First-principles data

NiS₂ (#166) | r2SCAN+rVV10 | E_exf: 20.7 meV/Å^2 | E_exf per atom: 66 meV/atom | exfoliation energy E_exf referenced to a more stable stacking sequence: 22.5 meV/Å^2 | monolayer IP: 5.97 eV
SrMnO₂Cl (#63) | r2SCAN+SOC | Mn orbital magnetic moment (spin quantization axis along b): -0.017 μB
La₂Ni₃GaGe₄ (#115) | r2SCAN meta-GGA | electronic DOS at the Fermi energy: 0.43 per eV per atom
ordered Ag₃In₀.₂Al₀.₈ (#123) | r2SCAN meta-GGA | nearest-neighbour Ag–Al distance: 2.86 Å | nearest-neighbour Ag–In distance: 2.88 Å
Ba₂FeRhO₆ (#225) | r2SCAN+U | normalized volume derivative of the magnetic moment, (V/M)(dM/dV): 0.03 | bulk modulus under hydrostatic loading: 162 GPa
TaW₂Ti (#44) | MACE-MPA-0 (machine-learned potential) | polycrystalline shear modulus in the Voigt-Reuss-Hill approximation: 86.61 GPa | modulus of elasticity (Hill average): 231.0 GPa | Poisson's ratio from the Hill-averaged bulk and shear moduli: 0.334 | polycrystalline longitudinal sound velocity: 4.829 km s⁻¹ | shear sound speed (polycrystalline): 2.412 km s⁻¹ | θ_D^el: 315.6 K
film of hafnium pentatelluride (010) [Cmcm] on yttrium fluorosulfide (0001) [P6₃/mmc] | r2SCAN+rVV10 (remark: this method failed a lab check: work of separation) | work of interfacial separation: 0.31 J m⁻²
BaFe₂(P₂O₇)₂ (#2) | r2SCAN+U | Néel temperature: 24 K | magnetic transition temperature (MFA): 41 K | Weiss temperature: -53 K | magnon band width: 4.7 meV | highest magnon speed: 2.9 km s⁻¹ | velocity of the slowest spin waves: 0.75 km s⁻¹
ZrNb₂O (#129) | r2SCAN meta-GGA | shear modulus μ: 49 GPa | tensile modulus: 136 GPa
molybdenite (MoS₂) (#194), La(Mo) defect | HSE06 hybrid DFT (remark: further charges may be stable) | zero-phonon line (ZPL) for electron capture at q = 0: 1.08 eV | relaxation energy for electron capture in charge state 0: 0.02 eV | peak emission energy E_em for electron capture at charge 0 (if radiative): 1.06 eV | emission FWHM at 300 K for electron capture in charge state 0: 0.08 eV
GaAl3N3As (P3m1) | r2SCAN meta-GGA | mean density of states in a window of roughly ±0.2 eV centred on E_F: 0.069 states/eV per atom
HfSn2SiO8 (Pmmn) | HSE06 hybrid DFT (remark: doubtful: a label or description may not fit the structure that was computed) | relative energy E_rel (reference: Immm ordering): -18.62 meV/atom
a-O-Si-N (36.4 at.% Si and 18.2 at.% N, balance O), N(O) defect, mean over sites | HSE06 hybrid DFT (remark: this method failed its lab check in oxides; a learned potential made the glass; HSE06 spreads holes too much in silica) | ε(0/-) − E_v: 1.91 eV | E_c − ε(0/-): 3.54 eV
CsTlSbF5 (Cmcm) | r2SCAN meta-GGA | Cs 5p orbital occupancy per atom: 5.9 | DOS-weighted average of E − E_VBM over occupied Cs 5p states: -6.36 eV | Tl 6s orbital occupancy per atom: 1.9 | DOS-weighted average of E − E_VBM over occupied Tl 6s states: -2.57 eV | Tl 6p orbital occupancy per atom: 0.4 | DOS-weighted average of E − E_VBM over occupied Tl 6p states: -3.27 eV
CsRbK₂OI₂ (#107) | r2SCAN+rVV10 | Rb NQCC (absolute value): 25.6 MHz | highest nuclear quadrupole resonance frequency of rubidium: 12.8 MHz | zz component of the K electric-field-gradient tensor in its principal axis system: -7.41 ×10²¹ V/m² | K-site field-gradient asymmetry parameter: 0.14 | K NQCC (absolute value): 10.8 MHz | highest nuclear quadrupole resonance frequency of potassium: 5.42 MHz
Sr₃ZnRhO₆ (#167) | r2SCAN meta-GGA | C11: 202 GPa | C12: 83.9 GPa | C13: 64.3 GPa | C33: 238 GPa | C44: 38.1 GPa | C14: -2.8 GPa
Co₃InC (#221) | r2SCAN+SOC | Co orbital moment for magnetization along the a axis: 0.021 μB
Hf₃Ni₂Cu (#65) | r2SCAN meta-GGA | maximum ρλ over the transport axes: 10.4 ×10⁻¹⁶ Ω m²
BaIn₂Sn₉ (#166) | r2SCAN meta-GGA | zz component of the Ba electric-field-gradient tensor in its principal axis system: 2.55 ×10²¹ V/m² | Ba-site field-gradient asymmetry parameter: 0.00 | Ba NQCC (absolute value): 14.5 MHz | highest nuclear quadrupole resonance frequency of barium: 7.27 MHz | zz component of the In electric-field-gradient tensor in its principal axis system: -6.28 ×10²¹ V/m² | In-site field-gradient asymmetry parameter: 0.00
a-Sn₀.₅₇Zn₀.₂Ga₀.₁₄Al₀.₀₉O₁.₆₉ | r2SCAN+rVV10 (remark: a learned potential made the glass) | mass density ρ_m: 5.98 g cm⁻³
Ta₂CS₂ (#156) | r2SCAN+rVV10 | energy barrier for interlayer sliding: 2.19 meV/Å^2 | sliding energy barrier (higher value if there are two interlayer gaps): 2.19 meV/Å^2
Y₁₀B₂Br₁₅ (#2) | r2SCAN+rVV10 | electronic DOS at the Fermi energy: 0.31 per eV per atom
PbSn₂O₆ (#136) | r2SCAN meta-GGA | magnetic moment: 0.00 μ_B/atom
Cd₃PbS₂Te₂ (#160) | DFT (PBEsol) | average volume per atom: 31.1 Å3/atom
Hf8RuTe6 (Pmmn) | r2SCAN meta-GGA (remark: metallic, and in good metals electrons carry most of the heat) | ratio of bulk modulus to shear modulus: 1.68 | speed of sound (longitudinal): 3.41 km s⁻¹ | transverse speed of sound: 1.97 km s⁻¹ | Debye velocity: 2.18 km s⁻¹ | θ_D: 221 K | lower limit of lattice thermal conductivity: 0.47 W/(m·K)
Ta₂Se (#129) | HSE06+D3(BJ) | average volume per atom: 17.3 Å3/atom; vs measured: volume = 18.67 Å³/atom (diffraction)
YTeF (P4/nmm), at 300 K | r2SCAN+rVV10 | median free path ℓ of the phonons that carry heat: 6.4 nm | median speed of heat-carrying phonons: 2.5 km s⁻¹ | median phonon scattering time for heat-carrying modes: 2.8 ps
rhodium (001)/lanthanum scandate (001) (orthorhombic perovskite type) | r2SCAN+rVV10 with HSE06 band edges | Schottky barrier to the conduction band: 2.72 eV
film of KInTe₂ (110) [I4/mcm] on Mg₃Nb₆O₁₁ (101̄0) [P3̄m1] | r2SCAN+rVV10 | work of interfacial separation: 0.55 J m⁻² | closest atomic contact across the interface: 2.55 Å | interfacial dipole: -1.34 eV
Ra₂LaCu₂TaO₈ (#123) | r2SCAN meta-GGA | electron DOS mass m_de: 1.7 m_e | electron effective density of states (Nc) at 300 K: 5.7e+19 cm^-3 | energy distance to the next-lowest conduction band with the same spin orientation: 0.02 eV | hole effective mass: 0.63 m_e | valence band DOS mass: 3.1 m_e | VB effective density of states at 300 K: 1.4e+20 cm^-3
C₈H₁₆Mn₃N₆O₁₆ (#2) | r2SCAN+U+rVV10 | VB effective density of states at 300 K: 2.1e+20 cm^-3 | separation of the two highest valence bands in the VBM spin channel: 0.41 eV | magnitude of the VBM offset between spin channels: 0.60 eV
PuNBr (P4/nmm) | r2SCAN+rVV10 | net magnetic moment of the monolayer: 4 μB per formula unit | monolayer thickness excluding van der Waals radii: 5.64 Å | d_interlayer (bulk): 7.97 Å | min. interlayer contact length: 3.67 Å